DFT results

DFT-PBEsol gives InO$_4$V-III an enthalpy of formation of -2.09 eV atom⁻¹. DFT-r2SCAN gives AgCuF$_6$Na$_2$ [P2$_1$/c] a hole mass along the b-axis of 1.2 m₀, an effective hole mass parallel to a of 2.1 m₀ and an effective mass of holes along c* of 50 m₀. MACE-MPA-0 (machine-learned potential) gives Li$_5$PSe [P4/mmm] a lowest zone-centre optic mode frequency (negative when imaginary) of 92.82 cm⁻¹. DFT-r2SCAN gives Hf$_3$IrMn$_2$ [P4/mmm] a d ln μ/d ln V of the magnetic moment μ of 7.08 and a bulk modulus of 181 GPa. HSE06 with r²SCAN's spin-orbit shift gives 1L-calcium hydroxide/1L-PtSeS a calculated band gap E$_g$ of PtSeS of 2.11 eV and a calculated band gap E$_g$ of Ca(OH)$_2$ of 5.13 eV. r²SCAN+rVV10 predicts that Mg4MnTe4S [I-4] has an incompressibility of 43 GPa. DFT-r2SCAN gives CaGaRh$_3$Si [P$\bar{6}$m2] a spectral reflectance R(λ) at 450 nm of 52 %, a spectral reflectance R(λ) at 550 nm of 66 %, a spectral reflectance R(λ) at 633 nm of 63 % and a spectral reflectance R(λ) at 650 nm of 63 %. PET-OMAD-S+D3(BJ) (machine-learned potential) predicts that LiPbSb [P4/nmm] has a Voigt–Reuss–Hill shear modulus of 16.54 GPa, a modulus of elasticity (Hill average) of 44.09 GPa, a single-crystal elastic constant C11 of 68.37 GPa, a single-crystal elastic constant C12 of 35.27 GPa, a single-crystal elastic constant C13 of 29.84 GPa and a single-crystal elastic constant C33 of 69.00 GPa. r²SCAN+rVV10 predicts that C$_7$H$_8$S [P2$_1$] has a hole effective mass m$_h$* harmonically averaged over directions of 4.997 m₀. GW (G₀W₀@r²SCAN) predicts that O$_9$Pb$_3$Ti$_2$Zr [Cm] has a calculated direct gap E$_g$^dir of 4.47 eV, a quasiparticle renormalization factor Z at the VBM of 0.77, a quasi-particle pole strength at the conduction band bottom of 0.75, a calculated band gap with SOC of 3.80 eV and a calculated lowest direct energy gap with spin–orbit effects of 4.32 eV. DFT-r2SCAN gives the (001) surface of Ba3Si4 [P42/mnm] (ending in half a plane of Ba over Ba) a vacuum work function of 2.35 eV. DFT-HSE06 predicts that AcFO$_4$W [C2/m] has a calculated VBM–CBM gap of 6.17 eV. DFT-r2SCAN predicts that CoMnTaTi [F$\bar{4}$3m] has a DOS(E$_F$) of 0.50 per eV per atom. DFT-r2SCAN predicts that Mg$_2$PtRh [P4/mmm] has a spectral reflectance R(λ) at 450 nm of 55 %, a spectral reflectance R(λ) at 550 nm of 61 %, a spectral reflectance R(λ) at 633 nm of 66 % and a spectral reflectance R(λ) at 650 nm of 66 %. r²SCAN with HSE06 band edges gives Al on Zn's site in ZnV2O6 [Pbcn] (remark: further charges may be stable) a charge-state transition level (0/+) referenced to the VBM of 2.97 eV and a charge-state transition level (0/+) under the CBM of 0.53 eV. PET-OMat (a learned potential that was trained on PBE), at its own relaxed structure and not DFT's gives NiSnZr half-Heusler a cell volume per atom of 19.3 Å^3/atom. Experiment gives it a volume of 18.91 Å³/atom (diffraction).